Simulation summary

According to HSEsol, In3SnTeBr3 (space group Pmm2) has an average volume per atom of 30.5 Å³ per atom.
At the r²SCAN+U+rVV10 level, the manganese molybdenum bromide MnMoBr6 (space group P312) shows an average volume per atom of 27.8 Å³ per atom.
At the r²SCAN+U level, the sodium cobalt oxide NaCoO2 (space group Pna21) shows an average volume per atom of 13.3 Å³ per atom.
At the r²SCAN level, BaSb2Xe5F22 (space group Fmmm) shows an average volume per atom of 19.3 Å³ per atom.
According to Stillinger-Weber (force field), wurtzite ZnS (space group P63mc) has an average volume per atom of 19.7 Å³ per atom. When it is measured, the volume is 19.81 Å³/atom (diffraction).
According to GGA-PBEsol, the hafnium molybdenum beryllium arsenide Hf3Mo3BeAs2 (space group P-62m) has an average volume per atom of 15.9 Å³ per atom.
According to revTPSS, the magnesium oxide MgO has an average volume per atom of 9.4 Å³ per atom. Measurements on MgO (Fm-3m) find a volume of 9.35 Å³/atom (300 K, diffraction).
According to r²SCAN+rVV10, La6Ge2I5Br2 (space group C2/m) has an average volume per atom of 36.9 Å³ per atom.
At the r²SCAN+rVV10 level, ferroelectric RbH2PO4 (space group Fdd2) shows an average volume per atom of 12.9 Å³ per atom. As measured, it has a volume of 13.04 Å³/atom (diffraction).
According to r²SCAN, Tl5Te2I (space group I4/mcm) has an average volume per atom of 36.0 Å³ per atom.
According to PET-OMat-S (machine-learned potential), Si2GeSn (space group Fmm2) (uniaxial strain ε = -1% along [010]) has an average volume per atom of 25.9 Å³ per atom.
According to r²SCAN, the thorium phosphide ThP2 (space group Pnma) has an average volume per atom of 22.1 Å³ per atom.
According to GGA-PBE, the aluminum arsenide AlAs (uniaxial strain ε = -1% along [111]) has an average volume per atom of 23.4 Å³ per atom. In the lab, unstrained AlAs (F-43m) shows a volume of 22.67 Å³/atom (diffraction).
At the GGA-PBE level, La3B12O2 (space group I4/mmm) shows an average volume per atom of 11.2 Å³ per atom.
According to r²SCAN+rVV10, the calcium aluminum arsenide Ca3Al2As4 (space group C2/c) has an average volume per atom of 23.9 Å³ per atom.
At the r²SCAN level, the bismuth titanium ruthenium oxide BiTiRuO6 (space group P312) shows an average volume per atom of 12.6 Å³ per atom.
According to r²SCAN+rVV10, the cesium gallium hydride CsGa2H7 (space group R-3) has an average volume per atom of 17.3 Å³ per atom.
According to GGA-PBE, Sc8Ru4Rh3 intermetallic (space group Pm-3m) has an average volume per atom of 17.6 Å³ per atom.
At the MACE-MPA-0 (machine-learned potential) level, the hafnium cobalt nickel silicide HfCoNiSi2 (space group P42/mmc) shows an average volume per atom of 13.6 Å³ per atom.
According to r²SCAN+U, the lithium chromium molybdenum oxide LiCrMoO4 (space group C2221) has an average volume per atom of 11.0 Å³ per atom.
According to r²SCAN, the iridium palladium boride Ir2PdB3 (space group P63/mmc) has an average volume per atom of 10.7 Å³ per atom.
At the r²SCAN level, CsCl-type LiAg (space group Pm-3m) shows an average volume per atom of 15.5 Å³ per atom. As measured, it has a volume of 15.90 Å³/atom (diffraction).
At the GGA-PBE level, Al (space group Fm-3m) shows an average volume per atom of 16.4 Å³ per atom. In the lab, Al (Fm-3m) shows a volume of 16.41 Å³/atom (diffraction).
According to HSEsol, the potassium thallium sulfide KTlS2 (space group I4/mcm) has an average volume per atom of 25.4 Å³ per atom.